DFT results

According to r²SCAN+rVV10, rhombohedral francium neodymium selenide (FrNdSe2) (R-3m, No. 166) has a volume of 35.0 Å3/atom. At the r²SCAN level, tetragonal yttrium cobalt silicide (YCo2Si2) (I4/mmm, No. 139) shows a volume of 14.4 Å3/atom. According to SevenNet-l3i5+D3(BJ) (machine-learned potential), orthorhombic Hg4 Se3 Te1 (Amm2, No. 38) has a volume of 31.1 Å3/atom. According to r²SCAN, Y4PdCu3 (Pmm2) has a volume of 21.8 Å3/atom. At the r²SCAN level, orthorhombic H2 Na1 Np1 O4 (P212121, No. 19) shows a volume of 11.2 Å3/atom. As measured, H2 Na1 Np1 O4 (P212121) has a volume of 11.45 Å³/atom (298 K, diffraction). According to r²SCAN+U+rVV10, monoclinic rubidium cadmium vanadium bromide (RbCdVBr6) (C2, No. 5) has a volume of 33.9 Å3/atom. At the MACE-MPA-0 (machine-learned potential) level, L10 FeNi (P4/mmm) shows a volume of 11.4 Å3/atom. Measurements on it find a volume of 11.49 Å³/atom (diffraction). According to r²SCAN, Ag2Ga2TeS3 (C2) has a volume of 23.6 Å3/atom. According to LDA, tetragonal cesium nitride (CsN3) (P4/mmm, No. 123) has a volume of 20.3 Å3/atom. According to Stillinger-Weber (force field), trigonal Hg2 S1 Se3 Zn2 (P3m1, No. 156) (+2.4% biaxial strain parallel to (0001)) has a volume of 25.3 Å3/atom. At the HSE06+D3 level, monoclinic C6H5NO3 (P21/m, No. 11) (external pressure of 1 GPa) shows a volume of 9.3 Å3/atom. Measurements on C6H5NO3 (P21/m) at ambient pressure find a volume of 9.91 Å³/atom (125 K, diffraction). At the HISS level, orthorhombic magnesium zirconium nitride (MgZr3N) (Pmmm, No. 47) (-1.2% biaxial strain parallel to (100)) shows a volume of 18.6 Å3/atom. According to HSE, MnFeGa2 (Fm-3m) has a volume of 14.7 Å3/atom. According to PET-MAD-S 1.6+D3(BJ) (machine-learned potential), NaClF2 (C2/m) has a volume of 15.9 Å3/atom. According to GGA-PBEsol, cubic Pb2ScTaO6 (Fm-3m, No. 225) has a volume of 13.2 Å3/atom. According to r²SCAN+rVV10, tetragonal strontium iron carbide (SrFeC) (P4/nmm, No. 129) has a volume of 18.1 Å3/atom. At the r²SCAN level, AgBiS2 (R-3m) shows a volume of 22.2 Å3/atom. In the lab, AgBiS2 (P-3m1) shows a volume of 22.79 Å³/atom (diffraction). At the r²SCAN+rVV10 level, rhombohedral lithium lead phosphide (LiPbP) (R-3m, No. 166) shows a volume of 22.7 Å3/atom. According to r²SCAN+rVV10, orthorhombic NaCuAu intermetallic (Imma, No. 74) has a volume of 17.1 Å3/atom. At the r²SCAN+D4 level, ZnO (P63mc) (-0.5% biaxial strain in the (11-20) plane) shows a volume of 11.7 Å3/atom. According to r²SCAN, Zr7B10S2 (P-3m1) has a volume of 11.8 Å3/atom. At the GGA-PBEsol level, Al2CS (I-42d) shows a volume of 15.2 Å3/atom. At the rVV10 level, TiMo2S3Se3 (Cm) shows a volume of 20.1 Å3/atom. According to optB88-vdW, tetragonal C1 Hf1 N2 Ta2 (I4mm, No. 107) has a volume of 11.3 Å3/atom. At the rVV10 level, TeCl4 (C2/c) shows a volume of 29.2 Å3/atom. Experiment gives it a volume of 30.23 Å³/atom (diffraction). At the r²SCAN+U level, tetragonal cobalt platinum tantalum oxide (CoPtTaO6) (P42nm, No. 102) shows a volume of 10.5 Å3/atom. According to optPBE-vdW, tetragonal Sc2IrSn intermetallic (P4/mmm, No. 123) has a volume of 20.1 Å3/atom. According to r²SCAN+U+rVV10, monoclinic lithium manganese chloride (Li3Mn2Cl8) (C2/m, No. 12) has a volume of 20.1 Å3/atom. According to r²SCAN, trigonal Ti2TaW3 intermetallic (P3m1, No. 156) has a volume of 16.3 Å3/atom. According to r²SCAN, orthorhombic Y2NiPt intermetallic (Pmn21, No. 31) has a volume of 21.2 Å3/atom. According to HSE, body-centered cubic Ta has a volume of 18.1 Å3/atom. As measured, Ta (Im-3m) has a volume of 18.06 Å³/atom (diffraction). At the HSE level, trigonal Ag2 Ba1 Mg1 O8 V2 (P-3, No. 147) shows a volume of 13.7 Å3/atom.